We ran r2SCAN with HSE06 band edges on a tantalum-site vacancy in HoTaO4 in #15 and found that its number of unpaired electrons in the -5 charge state is 0.00. We ran r2SCAN + spin-orbit coupling on Sr3BN3 in P4/mmm (remark: The undoped crystal's own electrons and holes change the coefficient by 10 μV/K or more up to 10¹⁸ per cm³ at 900 K, and the second set's often at heavier doping and lower temperature too. Those values hang on the gap, and on giving electrons and holes the same relaxation time. r2SCAN usually makes a gap too narrow. HSE06 gives these bands a gap of 1.30 eV) and found that its ratio of electrical conductivity to relaxation time at 600 K without doping is 0.0014 ×10¹⁸ per Ω m s and its ratio of electrical conductivity to relaxation time at 900 K without doping is 0.040 ×10¹⁸ per Ω m s. When AlV2O4 in #109 is calculated with r2SCAN+U, the highest magnetic moment on any atom is 1.82 Bohr magnetons, the μ_0M_s is 0.00 T and the energy of the lowest non-ferromagnetic order relative to the ferromagnetic state is -193 meV per magnetic atom. We ran r²SCAN on TiNbV in #129 and found that its plasma frequency is 4.18 eV, its root mean square (RMS) electron velocity on the Fermi surface is 3.27 ×10⁵ m/s, its ρλ is 10.0 ×10⁻¹⁶ Ω m², its lowest plasma frequency ω_p is 2.17 eV, its largest intraband plasma frequency is 4.89 eV and its resistivity–mean free path product along the best axis is 7.44 ×10⁻¹⁶ Ω m². We ran r²SCAN on phosgenite-type Pb2(CO3)Br2 and found that its calculated smallest direct band-gap energy E_g,dir is 3.24 eV and its calculated electronic band gap E_g with SOC included is 2.70 eV. We ran r²SCAN on Cu3Au-type PdCu3 (at a temperature of 600 K) and found that its third- to second-order force ratio F_3/F_2 in percent at classical thermal displacements is 27, its 4ph percentage of the scattering rate of heat-carrying modes is 19 and its percentage contribution of tunneling to thermal conductivity is 8. When ZrVLi in #129 (at 2.5 GPa) is calculated with HSE, the electronic density of states near the Fermi level (within about 0.2 eV) is 0.591 states/eV per atom. When famatinite Cu3SbS4 (at a temperature of 300 K) is calculated with r²SCAN, the median free path ℓ of the phonons that carry heat is 100 nm, the κ-weighted median phonon speed is 2.4 km s⁻¹ and the median relaxation time τ of the heat carriers is 43 ps. When Y4Ru3Au in #123 is calculated with r²SCAN, the interband part of Im ε(ω) at a photon energy of 0.5 eV is 81, the interband part of Im ε(ω) at a photon energy of 0.75 eV is 46, the interband part of Im ε(ω) at a photon energy of 1 eV is 29, the interband part of Im ε(ω) at a photon energy of 1.25 eV is 20, the interband part of Im ε(ω) at a photon energy of 1.5 eV is 14 and the interband part of Im ε(ω) at a photon energy of 2 eV is 12. We ran r2SCAN+rVV10 on β-ZrNBr and found that its energy spacing of the two uppermost valence bands is 0.77 eV. We ran r²SCAN on HgAu2F8 in #124 and found that its V/N is 16 A^3/atom. In the lab, it shows a volume of 15.70 Å³/atom (diffraction). We ran r²SCAN on Fe3H in #119 and found that its net magnetic moment μ is 1.9 μ_B/atom. When SrScZn2Ga2 in #164 is calculated with r²SCAN, the avg. Bader charge (Sr) is 1.36 e, the avg. Bader charge (Sc) is 1.48 e, the avg. Bader charge (Zn) is -0.54 e and the avg. Bader charge (Ga) is -0.88 e. We ran r²SCAN on Pr3WO6Cl3 in P63/m and found that its high-frequency dielectric constant ε_∞ is 4.49, its ionic dielectric constant is 11.5, its real part of the refractive index is 2.12, its double refraction is 0.094, its reflectivity below the band gap is 0.129 and its electronic polarizability α_e is 26.3 Å³ per formula unit. We ran r2SCAN+rVV10 shifted to the HSE06 gap on C20H40Ag2N2O6S8 in P-1 and found that its principal index of refraction at λ = 589 nm with vibration direction 42° from c is 1.77, its 589 nm refractive index along an indicatrix axis inclined at 39° to b is 1.80 and its n(589 nm) at 30° from the a axis is 1.86. We ran HSE12s on Ba3Mg3Pd3Zn2Cd in #8 and found that its electronic density of states near the Fermi level (within about 0.4 eV) is 0.494 states/eV per atom and its mixing enthalpy with respect to R3m BaMgPdZn and R3m BaMgPdCd is 1.358 meV/atom. We ran HSE on CaCu2F8(112) surface in #97 (F termination above 2 F, from the bulk band edges) and found that its VBM depth below vacuum is 11.1 eV. When C9H16B10O in #2 is calculated with r2SCAN+rVV10, the formation energy relative to the convex hull is 160 meV/atom, the cohesive energy (E_coh) is 4.94 eV atom⁻¹ and the ρ_calc is 1.29 g/cm^3. We ran r2SCAN+rVV10 on Ag4MnO3S in #1 and found that its net magnetic moment μ is 0.0 μ_B/atom. When a MgB2 (10-10) contact to tetragonal ZrO2 (101) is calculated with r2SCAN+rVV10 with HSE06 band edges (remark: this method failed a lab check: a barrier's change between two metals on one substrate), the n-type Schottky barrier height is 1.30 eV and the p-type Schottky barrier height is 4.39 eV. We ran HSE on a hydrogen interstitial defect in La3ZnAlS7 in #173 and found that its charge-state transition level (+1/-1) referenced to the VBM is 1.99 eV and its charge-state transition level (+1/-1) under the CBM is 1.32 eV. We ran r²SCAN on AlOsO4 in #14 and found that its ΔE_f is -2.0 eV atom⁻¹. We ran r²SCAN on NiBe3O in #115 and found that its ΔE_f is -1.1 eV atom⁻¹. When GaSiAsSe in #156 (at a temperature of 300 K) is calculated with r2SCAN+rVV10, the upper cut-off frequency enclosing 50% of the integrated spectral thermal conductivity κ(ω) for 100 nm grains is 81 cm-1 and the upper cut-off frequency enclosing 90% of the integrated spectral thermal conductivity κ(ω) for 100 nm grains is 137 cm-1. We ran r2SCAN, of the electrons alone, at long wavelengths on Y3SbTe6 in #12 and found that its double refraction is 0.322 and its real part of the refractive index is 3.177. When La2Sb(001) surface in #62 (21.0 Å thick layer) is calculated with HSE12, the calculated VBM–CBM gap is 0.0 eV. In the lab, bulk La2Sb (I4/mmm) shows a band gap of 0 eV (a metal, no gap). We ran r²SCAN on TaPd2Pt4 in #12 and found that its CIELAB lightness L* is 81, its a* is 2, its b* value is -2 and its chroma C* is 2. When Mg2WO5 in #63 is calculated with r²SCAN, the hole effective mass m_h* harmonically averaged over directions is 1.769 m_e and the median optical transition energy is 6.752 eV. When B1 SrO (uniaxial strain ε = -0.8% along [111]) is calculated with r2SCAN+D4, the min. optical phonon freq. at Γ (imag. as negative) is 218.4 cm-1, the ε_∞ (isotropic average) is 3.522, the n_avg (long-wavelength limit, mean over directions) is 1.877 and the n_e − n_o is -0.004. As measured, unstrained SrO (Fm-3m) has an electronic permittivity of 3.3 (from n squared). As measured, unstrained SrO (rock-salt, Fm-3m) has a refractive index of 1.87 (at 589 nm). When La2MgPd3Sn4 in #115 is calculated with r²SCAN, the number of 5s electrons per tin atom in filled states is 1.4, the DOS-weighted average of E − E_F over occupied Sn 5s states is -7.60 eV, the number of 5p electrons per tin atom in filled states is 2.9 and the DOS-weighted average of E − E_F over occupied Sn 5p states is -2.65 eV. When HoTe (100) deposited on BaZrO3 (100) is calculated with r2SCAN+rVV10, the minimum atom–atom distance between film and substrate is 2.47 Å and the interfacial dipole is 1.65 eV. We ran r²SCAN on ScNb2Pd9 in #123 and found that its partial DOS of Sc 3d states at E_F per eV and Sc atom is 0.20, its partial DOS of Nb 4d states at E_F per eV and Nb atom is 2.33 and its partial DOS of Pd 4d states at E_F per eV and Pd atom is 0.22.